First-principles data

Compound, Symmetry, System, Method, Remark, Result, lab value
MnAu5Cu, #123, "neutral carbon interstitial, 28 atoms per supercell, pure elements as reference", DFT (PBEsol), -, formation energy E_f 3.12 eV, -
Al5P3S3, Pmm2, -, r2SCAN meta-GGA, -, root-mean-square displacement of Al along one axis at 298 K 0.090 Å; root-mean-square displacement of P along one axis at 298 K 0.084 Å; root-mean-square displacement of S along one axis at 298 K 0.099 Å, -
Y2Ni2Sn, #127, -, r2SCAN meta-GGA, -, "Sn 5p orbital occupancy per atom 3.0; tin 5p band centre (filled states only, Fermi level at zero) -2.75 eV", -
Ag2MnPbTe4, #121, -, r2SCAN meta-GGA, -, softest optical mode frequency at q = 0 (negative if unstable) 32.43 cm^-1, -
LiNiIrF6, #102, -, r²SCAN+U, -, absolute local spin moment on Ni including SOC 1.74 μB, -
ScZrSi2Sb2, #99, -, r2SCAN meta-GGA, -, softest optical mode frequency at q = 0 (negative if unstable) 96.32 cm^-1, -
ZnBe2S3, #9, -, "a hybrid's calculation of manganese's light (HSE06 ΔSCF on r²SCAN+U's structure, scaled to measurement)", -, Mn²⁺ photoluminescence (PL) energy 2.015 eV, -
K3P6N11, #213, hydrogen interstitial, HSE06 hybrid DFT, -, E(1+/1−) - E_VBM 3.11 eV; E_CBM - E(1+/1−) 2.29 eV, -
C16H20CuN14, #2, -, HSE06 hybrid DFT, -, calculated Eg 3.75 eV, -
BaTiO3/NaTa0.75Nb0.25O3 on GdScO3(001), -, -, a dielectric-dependent hybrid with spin–orbit coupling, -, valence band lineup (BaTiO3 measured from NaTa0.75Nb0.25O3) 0.416 eV; calculated energy gap of BaTiO3 3.199 eV; calculated energy gap of NaTa0.75Nb0.25O3 3.773 eV, -
BaCa3O4, Cmmm, at 6 GPa, HSE06 hybrid DFT, -, average volume per atom 14.9 Å³/atom, -
MgTiTeO6, P-31c, at 300 K, r2SCAN meta-GGA, -, lattice thermal conductivity along the a axis 8.1 W/(m·K); lattice contribution to the b-axis thermal conductivity 8.1 W/(m·K); c-axis phonon thermal conductivity kph 5.2 W/(m·K), -
LaScTe2, R3m, -, HSE06 hybrid DFT, -, calculated Eg 0.00 eV, -
CdTcO4Cl, #12, -, r2SCAN meta-GGA, has imaginary modes, minimum phonon frequency (negative if imaginary) -35 cm^-1; maximum phonon frequency 989 cm^-1; maximum ωLO(Γ) 989 cm^-1, -
NaPuCl5, #15, -, r²SCAN+rVV10 shifted to the HSE06 gap, -, calculated energy difference ΔE (absorption onset minus band gap) 0.36 eV; energy at which direct absorption first reaches 10 per micrometre 3.10 eV; absorption coefficient at 589 nm from direct transitions 0.00 per μm; photovoltaic efficiency limit of a 0.5 μm film from direct optical transitions 9.9 %, -
Hf(P2S6)2, #88, -, r2SCAN meta-GGA, -, elastic stiffness constant C11 29.9 GPa; elastic stiffness constant C12 18.0 GPa; elastic stiffness constant C13 18.7 GPa; elastic stiffness constant C33 118 GPa; elastic stiffness constant C44 6.9 GPa; elastic stiffness constant C66 4.3 GPa, -
Pd2AgCd3, P4/mmm, -, r2SCAN meta-GGA, -, g(EF) 0.32 per eV per atom, -
SrZr4(AsO4)6, R-3, -, r2SCAN meta-GGA, -, wavenumber of the most intense infrared band 796 cm^-1; infrared intensity IIR of the strongest IR-active phonon 8768 km/mol; IR intensity summed over all modes 34533 km/mol; highest polar longitudinal optical phonon frequency 1024 cm^-1, -
IrPt, #166, using the IrRh cell parameters, r2SCAN meta-GGA, -, ρ(300 K) 6.9 μΩ cm, -
V3P6O20, #20, -, HSE06 hybrid DFT, -, maximum absolute local magnetic moment on V (atomic-sphere integration) 1.56 μB, -
PbBiO2Cl, Cmcm, -, HSE06 hybrid DFT, -, calculated minimum vertical gap between the valence and conduction bands 3.09 eV, "optical gap = 2.45 eV (at an unstated temperature, by diffuse reflectance, on a powder)"
CsUOsO6, #74, -, HSE06 hybrid DFT, -, calculated Eg 1.66 eV, -
La2GeCl2, #166, -, vdW-DF-C09, -, calculated Eg 0.26 eV, -
hexagonal YInO3, #185, -, Boltzmann equation in the hybrid HSE06, -, wave-like tunneling fraction of κL at 300 K from the Boltzmann transport equation with HSE06 5.05 %; HSE06 Boltzmann-transport lattice thermal conductivity anisotropy (highest/lowest direction) at 300 K 1.09; lowest principal lattice thermal conductivity (LTC) at 300 K from an HSE06 phonon BTE calculation 11.21 W/(m·K); mean fractional phonon linewidth ⟨Γ/ω⟩ at T = 300 K from HSE06 2.0 %; orientationally averaged κph at T = 300 K from the BTE with HSE06 force constants 11.53 W/(m·K), -